Calculated properties

At the HSE level, K2ZnTe2 in Ibam shows a calculated least direct gap of 3.09 eV. As measured, K2ZnTe2 (Ibam) has a band gap of 3.0 eV (powder, optical).
According to r²SCAN, NaCaBeF5 in C2/c has a calculated least direct gap of 7.50 eV.